Calculated properties

HgZnTe2 (P-4m2, tetragonal) | MACE-MPA-0 (machine-learned potential) | lowest zone-centre optic mode frequency (negative when imaginary) 24.48 1/cm
Ag2HgI4 (I-4, tetragonal), neutral antisite Hg on the Ag sublattice (site 1 of 2), cell size N_atoms = 35 | r2SCAN+D4 | theoretical max. energy gap near EF 0.875 eV | theoretical electronic gap between occupied and empty levels 0.079 eV [observed: Ag2HgI4 (I-4): band gap = 2.45 eV (nanostructure, diffuse reflectance)]
ZrPdIn5 (P4/mmm, tetragonal) | r²SCAN | volume-normalized absorption cross section of a small nanosphere in water (400–700 nm) 13 μm²/μm³ | volume-normalized absorption cross section of a small nanosphere in water (700–1350 nm) 4.8 μm²/μm³
β-brass (CuZn) (Pm-3m), (111) surface, ending in Cu over Zn | r²SCAN | work function Φ 4.38 eV
Ca2Bi2O5 (P2_1/c, monoclinic), O-site vacancy, 4e site (0.31, 0.68, 0.94) | HSE (remark: further charges may be stable; By its imaginary polar vibration the perfect crystal would distort at 0 K, and these numbers are for the undistorted form) | trap level Et − Ev (+2/0) 1.97 eV | trap depth Ec − Et (+2/0) 0.92 eV
norrishite (KLiMn2Si4O12) | HSE | theoretical electronic band gap 4.29 eV
YGaS3 (Ama2, orthorhombic) | r2SCAN+rVV10 (remark: without LO-TO splitting) | highest Γ-point phonon frequency 387 1/cm
Pb4SnTe5 (R-3m, rhombohedral), -1% (0001) biaxial strain | GGA-PBEsol | lowest zone-centre optic mode frequency (negative when imaginary) 33.33 1/cm
GdRhTe (F-43m, cubic) | r2SCAN, quasi-harmonic to first order | r2SCAN-calculated average linear thermal expansivity at T = 300 K 11.6 ×10⁻⁶ K⁻¹ | linear thermal expansivity α averaged from 300 K to 1000 K using the r2SCAN meta-GGA 11.9 ×10⁻⁶ K⁻¹ | average Grüneisen parameter at 300 K (r2SCAN) 2.07 | thermal pressure coefficient αK_T at 300 K calculated with r²SCAN 3.56 MPa/K
Cs2EuI2Cl2 (I4/mmm, tetragonal) | r2SCAN+rVV10 shifted to the HSE06 gap | n(0) 1.69 | optical permittivity ε_opt 2.85 | refractive index at 589 nm 1.72 | long-wavelength refractive-index anisotropy 0.019 | optical birefringence at 589 nm 0.017 | Vd 28
AgInTe2 (P-4m2, tetragonal) | HSE06+SOC | carrier concentration n = p in the undoped material at 300 K 2.4e+14 per cm³ | carrier concentration n = p in the undoped material at 600 K 7.5e+16 per cm³ | carrier concentration n = p in the undoped material at 900 K 7.7e+17 per cm³
Mg(NH3)(H5BN)2(100) slab (P2_1/c, monoclinic), top layer a half-occupied layer of H, then N, from the bulk band edges | HSE | surface ionization energy 5.95 eV
K3Tl3MnBr8 (R-3m, rhombohedral) | r2SCAN+U+rVV10 | magnetisation μ0M 0.11 T
MnNb3O6 (C2/m) | r2SCAN+U | largest sphere-integrated spin magnetisation 4.32 Bohr magnetons
BiAl(BO3)2 (C2, monoclinic) | r2SCAN+SOC | magnitude of the valence-band spin splitting 19 meV | valence-band spin-splitting coefficient α 0.28 eV Å | conduction band spin-splitting energy 110 meV | CB spin-splitting coefficient α 0.57 eV Å
Y2FeAl3 (P63/mmc) | r²SCAN | density of states at the Fermi energy 0.64 per eV per atom
GdBrF2 (R-3m, rhombohedral), 155Gd Mössbauer effect | r2SCAN+rVV10 | Gd Mössbauer isomer shift with respect to a source in SmPd3 0.63 mm/s | eQV_zz(Gd) 2.64 mm/s | zz component of the Gd electric-field-gradient tensor in its principal axis system 6.00 ×10²¹ V/m² | EFG asymmetry parameter η at the Gd site 0.00
P21/c GeS2(001) on Pnma BaH2(001) | r2SCAN+rVV10 | interface separation energy 0.371 J m⁻² | d_min (film–substrate) 2.35 Å | interfacial dipole energy 1.12 eV
CdBeS2(010) slab (Pna2_1, orthorhombic) | r²SCAN | E_surf 0.47 J m⁻²
ilmenite TiNiO3 (R-3, rhombohedral) | PBEsol+DMFT (remark: not the ground state) | largest screened d-shell local moment in the paramagnetic phase 1.845 Bohr magnetons | largest instantaneous d-shell magnetic moment 1.892 Bohr magnetons
Sc3NiCu2Al3 (P-62m, hexagonal) | r²SCAN | interband ε2 at 3 eV 11 | interband ε2 at 5 eV 8.1
ZnO(000-1) with a Ta5Si3 overlayer | r2SCAN with HSE06 band edges (remark: this method failed its lab check) | electron barrier height -0.06 eV | hole barrier height 2.56 eV
Bi2MgO4 (C2/m, monoclinic), Mg self-interstitial | r2SCAN with HSE06 band edges (remark: further charges may be stable) | zero-phonon line for hole capture in charge state +1 2.70 eV | Franck-Condon shift dFC for capture of a hole by a center of charge +1 0.59 eV | ⟨ħω⟩ (h⁺ capture, initial q = +1) 51 meV | lower-bound estimate of the Huang–Rhys parameter S for hole trapping in charge state +1 11.6 | ΔEb (classical, nonradiative hole capture, q = +1) 1.87 eV | photoluminescence peak energy for radiative recombination of a valence-band hole with the defect in charge state +1 2.11 eV
Ru2O5 (C2/c) | r²SCAN | density 6.33 g/cm3 | formation energy ΔEcp relative to the most competing phases -4 meV per atom | cohesive energy 4.86 eV per atom | DOS at the Fermi level 0.05 per eV per atom
MoCoRhCu (I-4m2, tetragonal) | r²SCAN | density 10.54 g/cm3 | average nearest-neighbor distance 2.596 Å | mean bond length at the Rh site for 12-fold coordination 2.617 Å | mean bond length at the Co site for 12-fold coordination 2.617 Å
ScCo3Si2(10-10) slab (P6/mmm, hexagonal), top layer ScCo, then Si and, on the other side, top layer Si, then 2 Co | r²SCAN | average surface energy 2.58 J m⁻² | average tensile surface stress (τ11 + τ22)/2 0.7 N/m
Zr6P2S (C2/m, monoclinic) | r²SCAN | mean atomic volume 19.4 Å^3/atom
BaGa2Te4 (Cccm, orthorhombic), free carriers (electrons) | HSE06+SOC | Seebeck coefficient S at T = 900 K and doping concentration 1e+18 cm⁻³ -454 uV/K | Seebeck coefficient S at T = 900 K and doping concentration 1e+19 cm⁻³ -267 uV/K | Seebeck coefficient S at T = 900 K and doping concentration 1e+20 cm⁻³ -106 uV/K
Sc2Ni6Si (C2/m, monoclinic) | r²SCAN | enthalpy of formation -0.54 eV per atom
Y4CuTe3 (Cmmm) | r2SCAN+rVV10 | 4d-projected electron count per Y site in the occupied bands 2.2 | occupied Y 4d band centre relative to EF -2.49 eV | 3d-projected electron count per Cu site in the occupied bands 9.7 | occupied Cu 3d band centre relative to EF -3.13 eV | 5s-projected electron count per Te site in the occupied bands 1.6 | occupied Te 5s band centre relative to EF -12.39 eV
CsPbPuS3 (P21/m) | r2SCAN+rVV10 | modulus of the Pu atomic spin moment with SO coupling 4.55 Bohr magnetons | net spin magnetisation including spin-orbit coupling 4.84 μB per formula unit
Ba3CrTa2O9 (C2/m, monoclinic) | r2SCAN+U shifted to the HSE06 gap | n(0) 2.11 | optical permittivity ε_opt 4.46 | refractive index at 589 nm 2.17 | long-wavelength refractive-index anisotropy 0.030 | optical birefringence at 589 nm 0.038 | threshold energy for direct absorption of 1 per micrometer 3.43 eV